Calculated properties

## Au8Al3 (Au → Pt substitution at 4 of 32 Au sites)
r²SCAN results
relative volume of formation: -2.08 %
formation energy (E_form): -0.346 eV/atom
energy above the convex hull of competing phases: 0.047 eV/atom

## orthorhombic MgGa3 (space group Pmm2)
r²SCAN results
energy above the convex hull: 133 meV atom⁻¹
cohesive energy per atom: 2.54 eV/atom
density of states at the Fermi level: 0.38 per eV per atom
bare Sommerfeld coefficient: 3.60 mJ/(mol K²)
calculated density: 5.30 g/cm³

## Ta2RuAl3 (space group P63/mmc)
PBEsol+DMFT results
Sommerfeld coefficient: 11.094 mJ/(mol K²)

## tetragonal Zr3Ni12In (space group P4/mmm)
r²SCAN results
energy above the convex hull: 39 meV atom⁻¹
cohesive energy per atom: 5.04 eV/atom
density of states at the Fermi level: 0.34 per eV per atom
bare Sommerfeld coefficient: 13.0 mJ/(mol K²)
calculated density: 8.90 g/cm³

## trigonal ordered Hf0.5Zr0.5Fe2 (space group P-3m1), constrained to the HfTiFe4 lattice
PBEsol+DMFT results
Sommerfeld coefficient: 29.151 mJ/(mol K²)

## tetragonal LaAu2Ga2 (space group P4/nmm)
r²SCAN results
energy above the convex hull: 0.0 meV atom⁻¹
cohesive energy per atom: 4.05 eV/atom
density of states at the Fermi level: 0.54 per eV per atom
bare Sommerfeld coefficient: 6.35 mJ/(mol K²)
calculated density: 10.72 g/cm³
formation energy per atom including spin-orbit coupling: -0.786 eV/atom

## monoclinic RhAgTe4(100) (space group P2/m), film thickness 5.1 Å
PBEsol+DMFT results
Sommerfeld coefficient: 10.224 mJ/(mol K²)

## chalcopyrite AgAlS2 (space group I-42d), temperature: 300
PET-MAD, anharmonic (SCPH), at 300 K, on a structure that the potential relaxed and DFT didn't results
volume at 300 K from SCPH with a machine-learned potential: 21.45 Å³/atom
vibrational entropy at 300 K from SCPH with a machine-learning potential: 124.8 J/(mol K)
experimental value: volume 20.80 Å³/atom (diffraction)

## orthorhombic Hf2N (space group Pnnm)
r²SCAN results
energy above the convex hull: 5 meV atom⁻¹
cohesive energy per atom: 7.19 eV/atom
density of states at the Fermi level: 0.38 per eV per atom
bare Sommerfeld coefficient: 2.67 mJ/(mol K²)
calculated density: 13.41 g/cm³
formation energy per atom including spin-orbit coupling: -1.357 eV/atom

## Al2Se3 (space group Cc)
r²SCAN results
entropy of lattice vibrations at 50 K: 20.5 J/(mol K)
entropy of lattice vibrations at 100 K: 56.0 J/(mol K)
entropy of lattice vibrations at 200 K: 115.0 J/(mol K)
entropy of lattice vibrations at 298 K: 157.5 J/(mol K)
entropy of lattice vibrations at 600 K: 239.5 J/(mol K)
entropy of lattice vibrations at 1000 K: 302.0 J/(mol K)
experimental value: standard entropy 154.8 J/(mol K) (monoclinic, 298.15 K)

## tetragonal SrPd4As3 (space group P4/mmm)
r²SCAN results
energy above the convex hull: 43 meV atom⁻¹
cohesive energy per atom: 3.99 eV/atom
density of states at the Fermi level: 0.49 per eV per atom
bare Sommerfeld coefficient: 9.12 mJ/(mol K²)
calculated density: 8.19 g/cm³

## tetragonal TiCrC (space group P4/nmm)
PBEsol+DMFT results
Sommerfeld coefficient: 2.484 mJ/(mol K²)

## rhombohedral Mn3TeO6 (space group R-3)
r²SCAN+U results
entropy of lattice vibrations at 50 K: 11 J/(mol K)
entropy of lattice vibrations at 100 K: 47 J/(mol K)
entropy of lattice vibrations at 200 K: 131 J/(mol K)
entropy of lattice vibrations at 298 K: 202 J/(mol K)
entropy of lattice vibrations at 600 K: 353 J/(mol K)
entropy of lattice vibrations at 1000 K: 475 J/(mol K)

## orthorhombic HfMoZr2Si4 (space group Pmmm)
PBEsol+DMFT results
Sommerfeld coefficient: 11.312 mJ/(mol K²)

## Th3Ge2 (space group P4/mbm)
r²SCAN results
entropy of lattice vibrations at 50 K: 33.5 J/(mol K)
entropy of lattice vibrations at 100 K: 90.5 J/(mol K)
entropy of lattice vibrations at 200 K: 167.0 J/(mol K)
entropy of lattice vibrations at 298 K: 214.5 J/(mol K)
entropy of lattice vibrations at 600 K: 300.5 J/(mol K)
entropy of lattice vibrations at 1000 K: 364.0 J/(mol K)

## tetragonal BaCu4SbP2 (space group P4/mmm)
r²SCAN results
energy above the convex hull: 54 meV atom⁻¹
cohesive energy per atom: 3.77 eV/atom
density of states at the Fermi level: 0.36 per eV per atom
bare Sommerfeld coefficient: 6.72 mJ/(mol K²)
calculated density: 6.30 g/cm³
formation energy per atom including spin-orbit coupling: -0.402 eV/atom

## FeB-type HfB
r²SCAN results
Cv (T = 50 K): 7.6 J/(mol K)
Cv (T = 100 K): 18.8 J/(mol K)
Cv (T = 200 K): 31.6 J/(mol K)
Cv (T = 298 K): 39.0 J/(mol K)
Cv (T = 600 K): 46.6 J/(mol K)
Cv (T = 1000 K): 48.6 J/(mol K)

## tetragonal Zr6CoPd (space group I4/mmm)
r²SCAN results
energy above the convex hull: 50 meV atom⁻¹
cohesive energy per atom: 5.58 eV/atom
density of states at the Fermi level: 0.83 per eV per atom
bare Sommerfeld coefficient: 15.60 mJ/(mol K²)
calculated density: 7.26 g/cm³

## cubic La3S4 (space group I-43d)
r²SCAN results
energy above the convex hull: 25 meV atom⁻¹
cohesive energy per atom: 5.84 eV/atom
density of states at the Fermi level: 0.94 per eV per atom
bare Sommerfeld coefficient: 15.47 mJ/(mol K²)
calculated density: 5.39 g/cm³
experimental value: cohesive energy 971.2 kcal/mol, or 6.016 eV per atom, density 5.34 g/cm³ (pycnometry)

## Sc6ZrTiO2 (space group Cm), on the lattice of Sc6HfZrO2
PBEsol+DMFT results
Sommerfeld coefficient: 35.87 mJ/(mol K²)

## rhombohedral Ca4PtO6 (space group R-3c)
r²SCAN, harmonic results
upper-to-lower edge frequency ratio of the lowest phonon band gap (r2SCAN, 1 if no gap): 1.07
r2SCAN-calculated energy of zero-point motion: 58.7 meV atom⁻¹
r²SCAN-calculated S_vib at 298 K: 228 J/(mol K)

## EuFe2Si2 (space group I4/mmm)
r²SCAN results
energy above the convex hull: 32 meV atom⁻¹
cohesive energy per atom: 4.55 eV/atom
density of states at the Fermi level: 0.67 per eV per atom
bare Sommerfeld coefficient: 7.85 mJ/(mol K²)
calculated density: 6.51 g/cm³

## Mn2Fe3 (space group P4/mmm)
r²SCAN results
energy above the convex hull: 123 meV atom⁻¹
cohesive energy per atom: 3.97 eV/atom
density of states at the Fermi level: 0.52 per eV per atom
bare Sommerfeld coefficient: 6.15 mJ/(mol K²)
calculated density: 7.20 g/cm³

## tetragonal RuPt (space group P4/mmm), under +3.38% shear between [001] and [100]
PBEsol+DMFT results
Sommerfeld coefficient: 7.726 mJ/(mol K²)

## rhombohedral ordered Sr0.5Ca0.5S (space group R-3m)
r²SCAN results
softest optical mode frequency at q = 0 (negative if unstable): 130.9 1/cm
average linear CTE at 300 K: 12.84 10⁻⁶/K
linear thermal expansion coefficient perpendicular to the c axis at 300 K: 13.06 10⁻⁶/K
linear thermal expansivity along c at 300 K: 12.40 10⁻⁶/K
Grüneisen coefficient at a temperature of 300 K: 1.426
Cp(300 K): 47.40 J/(mol K)

## rocksalt LaBi
r²SCAN+rVV10 results
energy above the convex hull: 0.0 meV atom⁻¹
cohesive energy per atom: 4.69 eV/atom
density of states at the Fermi level: 0.08 per eV per atom
bare Sommerfeld coefficient: 0.36 mJ/(mol K²)
calculated density: 7.94 g/cm³
formation energy per atom including spin-orbit coupling: -1.297 eV/atom
experimental value: Sommerfeld coefficient 0.95 mJ/(mol K²) (NaCl type), formation enthalpy -53 kcal/mol (NaCl type)

## rhombohedral BaPdGaAl (space group R3m)
r²SCAN results
energy above the convex hull: 93 meV atom⁻¹
cohesive energy per atom: 3.76 eV/atom
density of states at the Fermi level: 0.61 per eV per atom
bare Sommerfeld coefficient: 5.72 mJ/(mol K²)
calculated density: 5.67 g/cm³

## tetragonal IrPtNiAl3 (space group P4mm)
PBEsol+DMFT results
Sommerfeld coefficient: 4.296 mJ/(mol K²)

## La8CoZn2 (space group C2/m)
r²SCAN results
energy above the convex hull: 45 meV atom⁻¹
cohesive energy per atom: 3.67 eV/atom
density of states at the Fermi level: 0.90 per eV per atom
bare Sommerfeld coefficient: 23.2 mJ/(mol K²)
calculated density: 6.50 g/cm³

## orthorhombic PbRuO3 (space group Pnma)
PBEsol+DMFT results
Sommerfeld coefficient: 23.480 mJ/(mol K²)

## tetragonal Mg2Cu (space group I4/mcm)
r²SCAN results
energy above the convex hull: 8 meV atom⁻¹
cohesive energy per atom: 2.53 eV/atom
density of states at the Fermi level: 0.33 per eV per atom
bare Sommerfeld coefficient: 2.34 mJ/(mol K²)
calculated density: 3.49 g/cm³

## triclinic HfPd4Au5 (space group P-1)
r²SCAN results
energy above the convex hull: 37 meV atom⁻¹
cohesive energy per atom: 4.36 eV/atom
density of states at the Fermi level: 0.34 per eV per atom
bare Sommerfeld coefficient: 8.0 mJ/(mol K²)
calculated density: 15.89 g/cm³
formation energy per atom including spin-orbit coupling: -0.383 eV/atom